Computed values

compound, symmetry, system, theory, remark, result, measured
CdHfBr6, P-31c, -, r²SCAN+rVV10, -, basal-plane hole effective mass 2.9 m₀; effective hole mass along the crystallographic c axis 4.9 m₀, -
BaAl2Si2, Pnma, -, r²SCAN, -, absorptance averaged over the solar spectrum in the opaque limit 53 %; daylight transmission at 10 nm thickness 15 %; width of the hyperbolic frequency range 0.00 eV; average imaginary part of the interband relative permittivity (800–2500 nm) 4.4, -
NbFeIrAl, F-43m, -, r²SCAN, -, Bader partial charge averaged over Nb sites 1.27 e; Bader partial charge averaged over Fe sites -0.38 e; Bader partial charge averaged over Ir sites -2.70 e; Bader partial charge averaged over Al sites 1.81 e, -
K2SnSbH, P21/m, -, r²SCAN+rVV10, -, V/N 31 Å³/atom, -
CdIn2Te4, I-42m, -, r²SCAN+rVV10, -, Bader partial charge averaged over Cd sites 0.56 e; Bader partial charge averaged over In sites 0.82 e; Bader partial charge averaged over Te sites -0.55 e, -
YAt3, C2/m, -, r²SCAN+rVV10, -, E_f -1.3 eV atom⁻¹, -
MoSeS, P-3m1, -, HSE, -, calculated direct band gap 1.96 eV; calculated Eg (with SOC) 1.25 eV, "MoSeS (Janus 1H monolayer, P3m1): optical gap = 1.75 eV (monolayer, 77 K, photoluminescence)"
ZrPdSi3, P2/m, -, r²SCAN, -, minimum palladium–silicon bond distance d_min 2.31 angstrom; first-neighbor distance r(Si–Si) 2.34 angstrom; minimum zirconium–silicon bond distance d_min 2.81 angstrom, -
YIn, Cmcm, -, r²SCAN, -, reflectivity for light of wavelength 450 nm 35 %; reflectivity for light of wavelength 550 nm 44 %; reflectivity for light of wavelength 633 nm 44 %; reflectivity for light of wavelength 650 nm 46 %, -
In2GaAlTe4, C2, -, r²SCAN+rVV10, -, effective hole mass parallel to b 0.61 m₀; valence-band hole effective mass at an angle of 2° to the reciprocal axis a* 0.79 m₀; hole effective mass at 2 degrees from the crystallographic c direction 0.95 m₀, -
Bi2SiO5, C2/c, -, r²SCAN, -, αe 3.27; conduction-band polaron binding energy 168 meV; polaron mass for electrons 2.0 m₀; effective LO phonon energy ħω_LO 49 meV, -
C12H18N2S4, P21/c, -, r²SCAN+rVV10, -, electron effective mass mn* (density of states) 10 m₀; electron effective density of states (Nc) at room temperature 8.4e+20 cm⁻³; splitting between the lowest and second-lowest conduction bands 0.00 eV; hole effective mass mp* 4.0 m₀; mdh* 3.5 m₀; NV (300 K) 1.7e+20 cm⁻³, -
In2AlAs3, I-4m2, -, r²SCAN and r²SCAN+rVV10, -, highest polar longitudinal optical phonon frequency 362 cm^-1, -
Y3GaN(111) slab, Pm-3m, "terminated by half a plane of N, with Y3Ga beneath", r²SCAN, -, outward relaxation of surface N atoms relative to the slab center -0.35 angstrom, -
Y2CoIn, P4/mmm, -, r²SCAN, -, net magnetic moment μ 0.3 μB per atom, -
Hg2GeSiAs4, I-4, Al on Si's site, r²SCAN+rVV10 with HSE06 band edges, -, charge-state transition level (0/-) referenced to the VBM 0.04 eV; charge-state transition level (0/-) under the CBM 0.05 eV, -
CuHg2GaTe4, I-42m, electrons in the conduction band, r²SCAN + SOC, "The undoped crystal's own electrons and holes change the coefficient by 10 μV/K or more up to 10¹⁸ per cm³ at 300 K, up to 10¹⁸ at 600 K and up to 10¹⁹ at 900 K, and the second set's often at heavier doping and lower temperature too. Those values hang on the gap, and on giving electrons and holes the same relaxation time. r2SCAN usually makes a gap too narrow", thermopower at 900 K for a doping level of 1e+18 cm⁻³ -71 μV K⁻¹; thermopower at 900 K for a doping level of 1e+19 cm⁻³ -104 μV K⁻¹, -
VRu3, P63/mmc, -, r²SCAN, -, lightness (L*) 86; a* (CIELAB colour) -1; CIE 1976 b* coordinate -3; metric chroma C*ab 3, -
SrZrO3, Pnma, strained +4.5% in shear between [010] and [100], GGA-PBEsol, -, lowest zone-centre optic mode frequency (negative when imaginary) 90.20 cm^-1; average high-frequency dielectric constant 4.674; long-wavelength index of refraction (isotropic average) 2.162, -
"c-BN(111)A/tetragonal Ba2TiSi2O8(100) stack, fit 2", -, -, r²SCAN+rVV10, -, minimum interfacial distance 1.42 angstrom, -
SrGa2Si2O8 feldspar, -, -, r²SCAN, -, elastic constant C11 144 GPa; elastic constant C12 41.2 GPa; elastic constant C13 66.6 GPa; elastic constant C22 172 GPa; elastic constant C23 50.1 GPa; elastic constant C33 126 GPa, -
MgMnMo2N4, P2/c, 300 K, r²SCAN, -, frequency ω at which the normalized cumulative κL of 100 nm grains reaches 50% 195 cm^-1; frequency ω at which the normalized cumulative κL of 100 nm grains reaches 90% 313 cm^-1, -
SrHgNpBr6, P312, -, r²SCAN+rVV10, -, Br NQCC (absolute value) 69.8 MHz; max. NQR freq. (Br) 38.1 MHz, -
SrSn2Cl6·5H2O, C2/c, Sb on Sn's site, r²SCAN+rVV10 with HSE06 band edges, further charges may be stable, number of singly occupied orbitals in the +1 charge state 0.00; number of singly occupied orbitals in the -1 charge state 0.00; number of singly occupied orbitals in the -2 charge state 1; number of singly occupied orbitals in the -3 charge state 0.00, -
ZrPdAg, P63/mmc, "neutral Zr on the Pd site, 36 atoms per supercell", r²SCAN, -, density of states within about 0.4 eV of the Fermi energy 0.714 states/eV per atom, -
RbAuH3, I4/mmm, -, HSE06+BSE, -, binding energy E_bind of the lowest momentum-direct exciton 0.416 eV; excitation energy of the lowest-lying bright excitonic state 2.769 eV; n_BSE(589 nm) 2.858, -
Hf2V2O8(SO4), Cc, -, r²SCAN, -, E_f -2.7 eV atom⁻¹, -
CsLi(NH2)2, P6222, electrons in the conduction band, HSE06 + SOC, -, thermopower at 900 K for a doping level of 1e+18 cm⁻³ -538 μV K⁻¹; thermopower at 900 K for a doping level of 1e+19 cm⁻³ -341 μV K⁻¹; thermopower at 900 K for a doping level of 1e+20 cm⁻³ -159 μV K⁻¹, -
Li4Br3Cl, Pmn21, -, r²SCAN shifted to the HSE06 gap, -, refractive index at 589 nm for light polarized along a 1.66; RI at 589 nm (along b) 1.66; RI at 589 nm (along c) 1.67, -
Ba4Zr3O10, I4/mmm, "Zr on the Ba site, site 4e, (x, y, z) = (0, 0, 0.3), μ limit with the lowest defect E_form", r²SCAN with HSE06 band edges, further charges may be stable, defect formation energy at the valence band maximum (q = +2) -5.34 eV; defect formation energy at the valence band maximum (q = +1) -0.73 eV; defect formation energy at the valence band maximum (q = 0) 3.78 eV, -
AgCuAl2Se4, I-42m, -, r²SCAN, -, "bulk-to-shear modulus ratio 2.84; longitudinal sound velocity 4.47 km s⁻¹; transverse elastic wave velocity vt 2.19 km s⁻¹; mean sound velocity vm 2.46 km s⁻¹; characteristic Debye temperature Θ 257 K; κL,min 0.61 W/m·K", -
amorphous Ge0.43Se0.37Si0.2, -, -, r²SCAN+rVV10, a learned potential made the glass, "constant-volume specific heat (harmonic approximation, 500 K) 0.365 J g⁻¹ K⁻¹; constant-volume specific heat (harmonic approximation, 600 K) 0.369 J g⁻¹ K⁻¹", -